Within DFT (r2SCAN), MgMnNi4 (space group F-43m) (remark: metallic, and in good metals electrons carry most of the heat) is found to have a Pugh's ductility index (B/G) of 1.95, a compressional wave velocity of 6.02 km s⁻¹, a speed of sound (transverse waves) of 3.32 km s⁻¹, an average speed of sound of 3.70 km s⁻¹, a Debye temperature θD of 476 K and a κ_min of 1.3 W m⁻¹ K⁻¹.
tetragonal Ag₄Ba₂SnZn₃ (space group #115) was studied in DFT (r2SCAN) (remark: metallic, and in good metals electrons carry most of the heat), where its Pugh's ductility index (B/G) equals 3.62, its compressional wave velocity equals 3.20 km s⁻¹, its speed of sound (transverse waves) equals 1.44 km s⁻¹, its average speed of sound equals 1.62 km s⁻¹, its Debye temperature θD equals 167 K and its κ_min equals 0.40 W m⁻¹ K⁻¹.
Within DFT (r2SCAN), orthorhombic Pt₅Zn₆ (space group #71) (remark: metallic, and in good metals electrons carry most of the heat) is found to have a Pugh's ductility index (B/G) of 3.86, a compressional wave velocity of 3.97 km s⁻¹, a speed of sound (transverse waves) of 1.74 km s⁻¹, an average speed of sound of 1.97 km s⁻¹, a Debye temperature θD of 238 K and a κ_min of 0.69 W m⁻¹ K⁻¹.
Within r2SCAN+rVV10, monoclinic C₈H₂₂I₄N₂Pb (space group #14) is found to have a Pugh's ductility index (B/G) of 2.34, a compressional wave velocity of 2.57 km s⁻¹, a speed of sound (transverse waves) of 1.34 km s⁻¹, an average speed of sound of 1.50 km s⁻¹, a Debye temperature θD of 190 K and a κ_min of 0.53 W m⁻¹ K⁻¹.
Within DFT (r2SCAN), cubic Ni₄PtTa (space group #216) (remark: metallic, and in good metals electrons carry most of the heat) is found to have a Pugh's ductility index (B/G) of 2.07, a compressional wave velocity of 5.53 km s⁻¹, a speed of sound (transverse waves) of 2.99 km s⁻¹, an average speed of sound of 3.34 km s⁻¹, a Debye temperature θD of 434 K and a κ_min of 1.2 W m⁻¹ K⁻¹.
Within DFT (r2SCAN), monoclinic PdSc₂Si₂ (space group #12) (remark: metallic, and in good metals electrons carry most of the heat) is found to have a Pugh's ductility index (B/G) of 1.81, a compressional wave velocity of 6.62 km s⁻¹, a speed of sound (transverse waves) of 3.73 km s⁻¹, an average speed of sound of 4.15 km s⁻¹, a Debye temperature θD of 478 K and a κ_min of 1.2 W m⁻¹ K⁻¹.
Within DFT (r2SCAN), rhombohedral CuCrSe₂ (copper chromium diselenide) (space group #160) is found to have a Pugh's ductility index (B/G) of 2.27, a compressional wave velocity of 4.72 km s⁻¹, a speed of sound (transverse waves) of 2.49 km s⁻¹, an average speed of sound of 2.78 km s⁻¹, a Debye temperature θD of 310 K and a κ_min of 0.76 W m⁻¹ K⁻¹. As measured, it has a Debye temperature of 198 K (polycrystal, from elastic constants, from pulse-echo speeds of sound at room temperature).
Within DFT (r2SCAN), tetragonal Cu₆GaNi (space group #139) (remark: metallic, and in good metals electrons carry most of the heat) is found to have a Pugh's ductility index (B/G) of 3.16, a compressional wave velocity of 5.07 km s⁻¹, a speed of sound (transverse waves) of 2.39 km s⁻¹, an average speed of sound of 2.69 km s⁻¹, a Debye temperature θD of 354 K and a κ_min of 1.1 W m⁻¹ K⁻¹.
Within r2SCAN+rVV10, triclinic K₂SnS₃ (potassium trithiostannate) (space group #2) is found to have a Pugh's ductility index (B/G) of 2.08, a compressional wave velocity of 3.40 km s⁻¹, a speed of sound (transverse waves) of 1.84 km s⁻¹, an average speed of sound of 2.05 km s⁻¹, a Debye temperature θD of 199 K and a κ_min of 0.42 W m⁻¹ K⁻¹.
tetragonal Au₂Ho₂Sn (space group #136) was studied in DFT (r2SCAN) (remark: metallic, and in good metals electrons carry most of the heat), where its Pugh's ductility index (B/G) equals 2.29, its compressional wave velocity equals 3.41 km s⁻¹, its speed of sound (transverse waves) equals 1.79 km s⁻¹, its average speed of sound equals 2.00 km s⁻¹, its Debye temperature θD equals 210 K and its κ_min equals 0.48 W m⁻¹ K⁻¹.
antifluorite disodium oxide was studied in DFT (r2SCAN), where its Pugh's ductility index (B/G) equals 1.51, its compressional wave velocity equals 6.32 km s⁻¹, its speed of sound (transverse waves) equals 3.74 km s⁻¹, its average speed of sound equals 4.15 km s⁻¹, its Debye temperature θD equals 514 K and its κ_min equals 1.3 W m⁻¹ K⁻¹.
orthorhombic O₂Rb₂Sn (space group #19) was studied in DFT (r2SCAN), where its Pugh's ductility index (B/G) equals 1.36, its compressional wave velocity equals 2.98 km s⁻¹, its speed of sound (transverse waves) equals 1.82 km s⁻¹, its average speed of sound equals 2.01 km s⁻¹, its Debye temperature θD equals 206 K and its κ_min equals 0.44 W m⁻¹ K⁻¹.
Within DFT (r2SCAN), tetragonal CIn₂Ti₄ (space group #141) (remark: metallic, and in good metals electrons carry most of the heat) is found to have a Pugh's ductility index (B/G) of 1.73, a compressional wave velocity of 6.03 km s⁻¹, a speed of sound (transverse waves) of 3.44 km s⁻¹, an average speed of sound of 3.83 km s⁻¹, a Debye temperature θD of 449 K and a κ_min of 1.1 W m⁻¹ K⁻¹.
Within DFT (r2SCAN), CaTi3O7 (space group Pnma) is found to have a Pugh's ductility index (B/G) of 1.17, a compressional wave velocity of 5.48 km s⁻¹, a speed of sound (transverse waves) of 3.46 km s⁻¹, an average speed of sound of 3.81 km s⁻¹, a Debye temperature θD of 479 K and a κ_min of 1.2 W m⁻¹ K⁻¹.
Within r2SCAN+rVV10, BaSrCdAsP (space group Cmc21) is found to have a Pugh's ductility index (B/G) of 1.62, a compressional wave velocity of 4.05 km s⁻¹, a speed of sound (transverse waves) of 2.36 km s⁻¹, an average speed of sound of 2.61 km s⁻¹, a Debye temperature θD of 253 K and a κ_min of 0.51 W m⁻¹ K⁻¹.
hcp praseodymium was studied in DFT (r2SCAN) (remark: metallic, and in good metals electrons carry most of the heat), where its Pugh's ductility index (B/G) equals 1.72, its compressional wave velocity equals 2.52 km s⁻¹, its speed of sound (transverse waves) equals 1.44 km s⁻¹, its average speed of sound equals 1.60 km s⁻¹, its Debye temperature θD equals 143 K and its κ_min equals 0.27 W m⁻¹ K⁻¹. When Pr (hexagonal, P63/mmc) is measured, the longitudinal speed of sound is 2700 m/s. When Pr (phase not stated) is measured, the Debye temperature is 152 K (determined at low temperature).
Within DFT (r2SCAN), hexagonal Dy₅P₁₂Ru₁₉ (space group #189) (remark: metallic, and in good metals electrons carry most of the heat) is found to have a Pugh's ductility index (B/G) of 2.37, a compressional wave velocity of 6.02 km s⁻¹, a speed of sound (transverse waves) of 3.13 km s⁻¹, an average speed of sound of 3.50 km s⁻¹, a Debye temperature θD of 425 K and a κ_min of 1.1 W m⁻¹ K⁻¹.
Within DFT (r2SCAN), Ca2ScPt4Ge3 (space group P-4m2) (remark: metallic, and in good metals electrons carry most of the heat) is found to have a Pugh's ductility index (B/G) of 4.99, a compressional wave velocity of 3.72 km s⁻¹, a speed of sound (transverse waves) of 1.48 km s⁻¹, an average speed of sound of 1.67 km s⁻¹, a Debye temperature θD of 186 K and a κ_min of 0.52 W m⁻¹ K⁻¹.
Within DFT (r2SCAN), monoclinic BiSe₂V (space group #5) (remark: metallic, and in good metals electrons carry most of the heat) is found to have a Pugh's ductility index (B/G) of 3.26, a compressional wave velocity of 3.56 km s⁻¹, a speed of sound (transverse waves) of 1.66 km s⁻¹, an average speed of sound of 1.87 km s⁻¹, a Debye temperature θD of 191 K and a κ_min of 0.45 W m⁻¹ K⁻¹.
monoclinic C₂ScTa₂ (space group #15) was studied in DFT (r2SCAN) (remark: metallic, and in good metals electrons carry most of the heat), where its Pugh's ductility index (B/G) equals 1.94, its compressional wave velocity equals 5.71 km s⁻¹, its speed of sound (transverse waves) equals 3.15 km s⁻¹, its average speed of sound equals 3.51 km s⁻¹, its Debye temperature θD equals 438 K and its κ_min equals 1.2 W m⁻¹ K⁻¹.
Within r2SCAN+rVV10, monoclinic MoSe₆Ta₂ (space group #12) (remark: metallic, and in good metals electrons carry most of the heat) is found to have a Pugh's ductility index (B/G) of 1.73, a compressional wave velocity of 3.09 km s⁻¹, a speed of sound (transverse waves) of 1.76 km s⁻¹, an average speed of sound of 1.96 km s⁻¹, a Debye temperature θD of 208 K and a κ_min of 0.47 W m⁻¹ K⁻¹.
tetragonal Pd₉PtZn₂ (space group #123) was studied in DFT (r2SCAN) (remark: metallic, and in good metals electrons carry most of the heat), where its Pugh's ductility index (B/G) equals 3.66, its compressional wave velocity equals 4.54 km s⁻¹, its speed of sound (transverse waves) equals 2.03 km s⁻¹, its average speed of sound equals 2.29 km s⁻¹, its Debye temperature θD equals 279 K and its κ_min equals 0.80 W m⁻¹ K⁻¹.
Within DFT (r2SCAN), CeReB4 (space group Pbam) (remark: metallic, and in good metals electrons carry most of the heat) is found to have a Pugh's ductility index (B/G) of 1.19, a compressional wave velocity of 7.31 km s⁻¹, a speed of sound (transverse waves) of 4.60 km s⁻¹, an average speed of sound of 5.07 km s⁻¹, a Debye temperature θD of 685 K and a κ_min of 1.9 W m⁻¹ K⁻¹.
Within DFT (r2SCAN), NbFeRhIr (space group I-4m2) (remark: metallic, and in good metals electrons carry most of the heat) is found to have a Pugh's ductility index (B/G) of 2.33, a compressional wave velocity of 5.50 km s⁻¹, a speed of sound (transverse waves) of 2.87 km s⁻¹, an average speed of sound of 3.22 km s⁻¹, a Debye temperature θD of 393 K and a κ_min of 1.1 W m⁻¹ K⁻¹.